Computed values

Calculations on ordered AlP0.75As0.25 in P-4m2 with GFN1-xTB (tight binding) yield a lowest zone-centre optic mode frequency (negative when imaginary) of 74.78 cm-1.

With MS2, we obtain for zinc-blende BP (-1.5% uniaxial strain along [110]) a calculated Eg^dir of 3.970 eV. In the lab, BP (F-43m) shows a smallest direct gap of 4.25 eV (film, photo- and electroreflectance).